crystal	space group	system	theory	remark	result	expt.
Y4Au3Li	P4/mmm	+2.4% biaxial strain in the (001) plane, other dimensions held	DFT-HSE06	-	lowest optical phonon at the zone centre (negative if imaginary) 33.19 cm⁻¹	-
NiCo	-	film with its surfaces parallel to the (001) planes, about 8 Å thick ({10-11} on the underlying hexagonal axes), with Mn for the outermost Co	DFT-r2SCAN	-	density of states within about 0.2 eV of the Fermi level 0.872 states/eV per atom; spin polarisation near the Fermi level -67.33 %; largest spin moment on one atom 3.741 μB	-
trigonal InSbSe₃	P321, trigonal	-	r2SCAN+rVV10	-	barrier to sliding 0.54 meV/Å²; barrier to sliding, at the harder gap if there are two 0.73 meV/Å²	-
half-Heusler NiHfSi	-	-	DFT-r2SCAN	-	mean electron effective mass 0.66 electron masses	-
monoclinic ZrPdSe₂	P2₁/c, monoclinic	-	r2SCAN+rVV10	-	mean Bader basin volume (Pd) 19.3 Å³; mean Bader basin volume (Zr) 13.6 Å³; mean Bader basin volume (Se) 30.3 Å³	-
tetragonal AlCo₄Mn₂Ge	P4/mmm, tetragonal	-	DFT-PBEsol	-	volume 11.3 Å³ per atom	-
orthorhombic IrNbSi	Pnma, orthorhombic	-	HSE06+SOC	-	undoped Seebeck coefficient (300 K) -1 μV/K; undoped Seebeck coefficient (600 K) -4 μV/K; undoped Seebeck coefficient (900 K) -3 μV/K	-
monoclinic LaP₂	Cc, monoclinic	-	HSE06+SOC	-	undoped conductivity over relaxation time (600 K) 0.00018 ×10¹⁸ per Ω m s; undoped conductivity over relaxation time (900 K) 0.0096 ×10¹⁸ per Ω m s	-
orthorhombic GaZn₂CuTe₄	Pmn2₁, orthorhombic	-	DFT-r2SCAN	-	net magnetic moment 0.00 μB per atom	-
tetragonal ordered CdSe₀.₅Te₀.₅	P-4m2, tetragonal	-1.5% uniaxial strain along [001]	Stillinger-Weber (force field)	-	volume 30.6 Å³ per atom	-
orthorhombic LiCsSO₄	Pnma, orthorhombic	p-type carriers	HSE06+SOC	-	Seebeck coefficient at 900 K (doping 1e+18 per cm³) 843 μV/K; Seebeck coefficient at 900 K (doping 1e+19 per cm³) 645 μV/K; Seebeck coefficient at 900 K (doping 1e+20 per cm³) 447 μV/K; Seebeck coefficient at 900 K (doping 1e+21 per cm³) 250 μV/K	-
Rh2MnSi	Fm-3m	-	DFT-r2SCAN	-	net magnetic moment 1.25 μB per atom	-
monoclinic TbPr₂K₃Se₆	C2/m, monoclinic	-	r2SCAN+rVV10 shifted to the HSE06 gap	4f levels left out	onset of direct absorption at 1 per μm 3.26 eV; calculated onset above band gap 0.62 eV; onset of direct absorption at 10 per μm 3.39 eV; direct absorption at 589 nm 0.00 per μm; efficiency of an ideal solar cell 0.5 μm thick by direct absorption 2.0 %	-
monoclinic CrCa₅N₅	C2/m, monoclinic	-	r2SCAN shifted to the HSE06 gap	-	refractive index at 589 nm (nearly perpendicular to the bc plane) 2.33; refractive index at 589 nm (along b) 2.48; refractive index at 589 nm (at 9° from c) 3.11	-
orthorhombic ordered Hg₀.₂₅Zn₀.₇₅Se₀.₅Te₀.₅	Pmm2, orthorhombic	-	DFT-r2SCAN	-	bulk modulus 54 GPa	-
tetragonal Li₃BN₂	P4₂/mnm, tetragonal	at 5 GPa	DFT-PBEsol	-	lattice constant a 4.577 Å; lattice constant c 4.945 Å; density 1.912 g/cm³; mean distance to the nearest neighbour 1.671 Å; shortest distance from B to its first shell of neighbours 1.339 Å; longest distance from B to its first shell of neighbours 1.339 Å	Li3BN2 (P42/mnm) at ambient pressure: a = 4.644, c = 5.259 Å (single crystal, 295 K, single-crystal X-ray diffraction); Li3BN2 (α, tetragonal, P42212) at ambient pressure: density = 1.747 g/cm³ (calculated from X-ray cell)
monoclinic ordered AgGaTe₀.₅Se₁.₅	C2, monoclinic	vacancy on the gallium sublattice, in the growth that favours it most	r2SCAN+rVV10 with HSE06 band edges	further charges may be stable	formation energy with Fermi level at valence band top (charge +3) 2.34 eV; formation energy with Fermi level at valence band top (charge +2) 2.33 eV; formation energy with Fermi level at valence band top (charge +1) 2.42 eV; formation energy with Fermi level at valence band top (charge 0) 2.48 eV; formation energy with Fermi level at valence band top (charge -3) 4.46 eV	-
CdAlNO	Pmc21	on the lattice of ZnAlNO	DFT-HSE06	-	calculated smallest direct gap 3.358 eV; hole mass (harmonic mean over directions) 0.924 m_e	-
(10-11)-oriented rhombohedral Fe₃Ge₂ surface	R-3m, rhombohedral	12.5 Å film	DFT-PBEsol	-	mean distance to the nearest neighbour 2.412 Å; distance between the film's outermost nuclei 11.66 Å; shortest distance between two atoms 2.348 Å	-
Heusler AlTiZr₂	-	-	DFT-r2SCAN	-	elastic constant (C11) 129 GPa; elastic constant (C12) 90.6 GPa; elastic constant (C44) 67.6 GPa	-
Mg3RuPd2Ga3	P-62m	-	DFT-r2SCAN	-	elastic constant (C11) 175 GPa; elastic constant (C12) 91.1 GPa; elastic constant (C13) 79.6 GPa; elastic constant (C33) 121 GPa; elastic constant (C44) 50.1 GPa	-
V2WCr6	R-3	-	DFT-r2SCAN	-	net magnetic moment 0.00 μB per atom	-
tetragonal PtRb₂H₄	P4₂/mnm, tetragonal	-	DFT-r2SCAN	-	static dielectric constant 5.4	-
orthorhombic TiSrO₃	Imma, orthorhombic	n-type carriers	r2SCAN+SOC	-	Seebeck coefficient at 300 K (doping 1e+18 per cm³) -611 μV/K; Seebeck coefficient at 300 K (doping 1e+19 per cm³) -414 μV/K; Seebeck coefficient at 300 K (doping 1e+20 per cm³) -226 μV/K; Seebeck coefficient at 300 K (doping 1e+21 per cm³) -84 μV/K	-
monoclinic WFeMg₂O₆	P2₁/c, monoclinic	-	DFT-HSE06	-	sizes of the largest moments within atomic spheres (Fe) 3.37 μB	-
trigonal Mn₂PbK₃Cl₉	P-3m1, trigonal	-	r2SCAN+U+rVV10	-	mean Bader basin volume (K) 23.5 Å³; mean Bader basin volume (Pb) 23.4 Å³; mean Bader basin volume (Mn) 10.9 Å³; mean Bader basin volume (Cl) 32.7 Å³	-
tetragonal ordered AgIn₀.₅Ga₀.₅S₂	I-4, tetragonal	-	DFT-r2SCAN	-	net magnetic moment 0.00 μB per atom	-
Ba3EuI8	I4/mmm	-	r2SCAN+rVV10	-	sizes of spin moments (with spin-orbit coupling, Eu) 6.95 μB; net spin moment (with spin-orbit coupling) 6.98 μB per formula unit	-
orthorhombic SnZn₂Ir₂RhY₃	Amm2, orthorhombic	-	DFT-r2SCAN	-	states at the Fermi level per eV per atom of its element (Y 4d) 0.71; states at the Fermi level per eV per atom of its element (Rh 4d) 0.56; states at the Fermi level per eV per atom of its element (Ir 5d) 0.43; states at the Fermi level per eV per atom of its element (Zn 3d) 0.011; states at the Fermi level per eV per atom of its element (Sn 5s) 0.048; states at the Fermi level per eV per atom of its element (Sn 5p) 0.78	-
orthorhombic ordered Mg₀.₅Zn₀.₅Te	Pmn2₁, orthorhombic	p-type carriers	r2SCAN+SOC	-	highest power factor over relaxation time (300 K) 6.7 ×10¹⁰ W/(m K² s); highest power factor over relaxation time (600 K) 19 ×10¹⁰ W/(m K² s); highest power factor over relaxation time (900 K) 32 ×10¹⁰ W/(m K² s)	-
cubic BiRb₃	-	-	r2SCAN+rVV10	-	bulk modulus 13 GPa	-
orthorhombic CdLaCsTe₃	Cmcm, orthorhombic	n-type carriers	r2SCAN+SOC	-	Seebeck coefficient at 600 K (doping 1e+18 per cm³) -599 μV/K; Seebeck coefficient at 600 K (doping 1e+19 per cm³) -402 μV/K; Seebeck coefficient at 600 K (doping 1e+20 per cm³) -210 μV/K; Seebeck coefficient at 600 K (doping 1e+21 per cm³) -74 μV/K	-